Computed values

AgBr (space group P6₃/mmc, no. 194), element: Ag | a learned potential, harmonic, on a structure that the potential relaxed and DFT didn't | lowest zone-center optical phonon frequency (MLIP, imaginary shown as negative): 56 1/cm | highest Γ-point phonon frequency without LO-TO splitting (machine-learning potential): 136 1/cm | lowest vibrational wavenumber among modes that double the unit cell (machine-learned force field, negative when imaginary): 26 1/cm | most negative phonon frequency (MLIP, 0 if no imaginary modes): 0 1/cm | MLIP maximum phonon frequency: 143 1/cm | MLIP-predicted mean phonon wavenumber: 79 1/cm [expt.: AgBr (Fm-3m): highest zone-centre phonon 85 cm⁻¹ (25 K, far-infrared reflection)]
Tl2YCuSe3 (space group R3m), element: Cu | PET-OMAD, harmonic (on a structure that the potential relaxed and DFT didn't) | lowest zone-center optical phonon frequency (MLIP, imaginary shown as negative): 33 1/cm | highest Γ-point phonon frequency without LO-TO splitting (machine-learning potential): 209 1/cm | lowest vibrational wavenumber among modes that double the unit cell (machine-learned force field, negative when imaginary): 20 1/cm | most negative phonon frequency (MLIP, 0 if no imaginary modes): 0 1/cm | MLIP maximum phonon frequency: 237 1/cm | MLIP-predicted mean phonon wavenumber: 102 1/cm